Computed values

Calculations on ScPd4Sb (space group No. 12) with DFT (r2SCAN) yield a volume-normalized absorption cross section of a small nanosphere in water (400–700 nm) of 15 μm²/μm³ and a volume-normalized absorption cross section of a small nanosphere in water (700–1350 nm) of 6.9 μm²/μm³.

With DFT (PBEsol), we obtain for orthorhombic FeS2 (+0.75% biaxial strain parallel to (001)) (remark: without LO-TO splitting) a top zone-centre optical mode of 471 cm^-1. As measured, unstrained FeS2 (Pnnm) has a highest zone-centre phonon of 455 cm⁻¹ (Raman scattering).